Simulation summary

Substitutional iridium on the silicon site in Ba₃SiO₅ (space group I4/mcm, tetragonal) (substitution level 1/4) was studied in HISS, where its calculated widest gap near the Fermi level equals 2.593 eV, its calculated gap between filled and empty levels equals 2.593 eV, its net spin moment of the cell equals 1 μB and its largest spin moment on one atom equals 0.459 μB. the tetragonal BaS₃(001)/monoclinic HfZrO₄(001) [ferroelectric hafnia (100)] heterointerface was studied in r2SCAN+rVV10 with HSE06 band edges, where its valence offset (film less substrate) equals 1.85 eV and its conduction offset (film less substrate) equals -1.42 eV. Within r2SCAN+U+rVV10, RbTlNiBr₄ (space group P2₁/m, monoclinic) is found to have a largest spin moment within a sphere of 1.64 μB. Measurements on Ta2C (P-3m1) find a = 3.103, c = 4.938 Å (β, hexagonal). anti-CdI2-type Ta₂C was studied in optB88-vdW, where its lattice constant a equals 3.121 Å and its lattice constant c equals 4.952 Å. glassy SnO (atomic ratio Sn:O = 33.3:66.7) was studied in r2SCAN+rVV10 (remark: a learned potential made the glass), where its density equals 6.44 g/cm³. Within r2SCAN+rVV10, Hf(HPO₃)₂ (space group P3̄m1, trigonal) is found to have a cohesive energy with spin-orbit coupling of 5.56 eV/atom. α-CsPbI₃ was studied in r2SCAN shifted to the HSE06 gap with spin–orbit coupling, where its direct absorption at 589 nm equals 15 per μm and its efficiency of an ideal solar cell 0.5 μm thick by direct absorption equals 10.8 %. Within HSE06, the vacancy-vacancy pair (V_Zn–V_Zn) in wurtzite ZnO (space group P6₃mc, hexagonal) (remark: v_Zn–v_Zn(-4) may not be converged) is found to have a net spin moment (charge -4) of 0 μB. SrPdF4 (space group I4/mcm) was studied in r2SCAN (remark: without LO-TO splitting), where its highest zone-center phonon equals 510 cm-1. The 193Ir nuclear gamma resonance (NGR) spectrum of IrV₃O₉ (space group C2/c, monoclinic) was studied in r2SCAN, where its isomer shift against Ir metal (Ir) equals -1.60 mm/s. N-type conduction in Cs₂PdH₄ (space group P4₂/mnm, tetragonal) was studied in r2SCAN with spin–orbit coupling, where its Seebeck coefficient at 900 K (doping 1e+18 per cm³) equals -721 μV/K, its Seebeck coefficient at 900 K (doping 1e+19 per cm³) equals -523 μV/K, its Seebeck coefficient at 900 K (doping 1e+20 per cm³) equals -327 μV/K and its Seebeck coefficient at 900 K (doping 1e+21 per cm³) equals -146 μV/K. Within r2SCAN+rVV10, Bi₃O₂S₃ (space group I4/mmm, tetragonal) is found to have a distance to the next valence band of 0.16 eV. Within r2SCAN, Zr₂ON₂ (space group P1, triclinic) is found to have an electron density of states mass of 0.75 m_e, an effective density of conduction states at 300 K of 1.6e+19 per cm³, a distance to the next conduction band of 0.62 eV, a hole mass of 1.8 m_e, a hole density of states mass of 3.6 m_e and an effective density of valence states at 300 K of 1.7e+20 per cm³. Ca₂BiO₂(AsO₄) (space group Cmc2₁, orthorhombic) was studied in perturbation theory (r2SCAN), where its electronic permittivity, as AMSET was given it equals 3.5. Within r2SCAN+rVV10, Sn₆AsSe₃S₂ (space group C2/m, monoclinic) is found to have a permittivity at 633 nm (ε1) of 18 and a permittivity at 633 nm (ε2) of 35. Within r2SCAN, KNpO2(NO3)3 (space group C2/c) is found to have a bulk over shear modulus of 3.16, a longitudinal sound speed of 2.41 km/s, a transverse sound speed of 1.14 km/s, a mean sound speed of 1.28 km/s, a Debye temperature of 157 K and a minimum lattice thermal conductivity of 0.44 W/(m K). Within PBEsol, Zn6S3Se2Te (space group R3m) is found to have a bulk modulus of 67 GPa. Within r2SCAN+U, Ni2Mn3O8 (space group C2/m) (at 600 K) is found to have a lattice thermal conductivity within one 100 nm grain (a) of 4.3 W/(m K), a lattice thermal conductivity within one 100 nm grain (b) of 9.6 W/(m K) and a lattice thermal conductivity within one 100 nm grain (c) of 9.1 W/(m K). Hole carriers in Pb₂ZrTiO₆ (space group Cm, monoclinic) was studied in HSE06 with spin–orbit coupling, where its Seebeck coefficient at 300 K (doping 1e+18 per cm³) equals 442 μV/K, its Seebeck coefficient at 300 K (doping 1e+19 per cm³) equals 248 μV/K, its Seebeck coefficient at 300 K (doping 1e+20 per cm³) equals 87 μV/K and its Seebeck coefficient at 300 K (doping 1e+21 per cm³) equals 54 μV/K. The (100) facet of ScHf₂Zn₉ (space group C2/m, monoclinic) (t_film = 8.4 Å) was studied in HSE06 (remark: doubtful: it includes the strain energy of another functional's geometry), where its surface energy equals 1.49 J/m2. Within r2SCAN, BiRhTe (space group P2₁/c, monoclinic) is found to have a unscreened plasma energy of free electrons of 2.35 eV, a least unscreened plasma energy over polarisations of 2.04 eV, a lowest plasmon of 17.48 eV, a sunlight absorbed by an opaque piece of 48 %, a daylight through a 10 nm film of 17 % and a width of hyperbolic range of 0.00 eV. Within PBEsol, SnPbSi₂O₈ (space group Cmm2, orthorhombic) is found to have a lowest optical phonon at the zone centre (negative if imaginary) of 100.1 cm⁻¹. C18H8B2N4O4 (space group P-1) (at 2 GPa) was studied in HSEsol, where its electron effective mass equals 2.01 m_e. Within r2SCAN+U, K₃FeV₂O₈ (space group P3̄m1, trigonal) is found to have a calculated least direct gap of 2.43 eV. AuSO₄ (space group P1̄, triclinic) was studied in r2SCAN+rVV10, where its isochoric specific heat at 298 K equals 0.338 J/(g K). FeIr (space group Pm3̄m, cubic) was studied in r2SCAN, where its density equals 15.41 g/cm³, its energy above competing phases equals -56 meV/atom, its cohesive energy equals 6.09 eV/atom and its states at Fermi level equals 0.24 per eV per atom. Within r2SCAN, SnO(SO₄) (space group C2/c, monoclinic) is found to have an electron density of states mass of 0.62 m_e, an effective density of conduction states at 300 K of 1.2e+19 per cm³, a distance to the next conduction band of 2.63 eV, a hole mass of 7.1 m_e, a hole density of states mass of 14 m_e and an effective density of valence states at 300 K of 1.3e+21 per cm³. Within r2SCAN+rVV10 shifted to the HSE06 gap, orthorhombic PdS₂ (space group Pbca, orthorhombic) is found to have a calculated onset above band gap of 0.98 eV, an onset of direct absorption at 10 per μm of 2.03 eV, a direct absorption at 589 nm of 12 per μm and an efficiency of an ideal solar cell 0.5 μm thick by direct absorption of 9.4 %. In the lab, unstrained Bi2O3 (P21/c) shows a volume of 16.51 Å³/atom (diffraction). Within r2SCAN, monoclinic Bi₂O₃ (-0.8% biaxial strain parallel to (001)) is found to have a volume of 16.5 Å³/atom. Within r2SCAN, Ba3SnSb2O9 (space group P-3m1) is found to have a daylight through a 10 nm film of 89 %, a width of hyperbolic range of 0.00 eV and a mean interband ε2 from 800 to 2500 nm of 14. Experimentally, FePO4 (Cmcm) has a bulk modulus of 104 GPa (high-pressure neutron powder diffraction). CrVO4-type FePO₄ was studied in r2SCAN, Reuss's bound at 300 K, where its Reuss bulk modulus at 300 K by r2SCAN equals 96.2 GPa. Within HSE06, Mn4Fe2Si3Ge3 (space group Imm2) is found to have a magnetic moment of 1.52 μB/atom.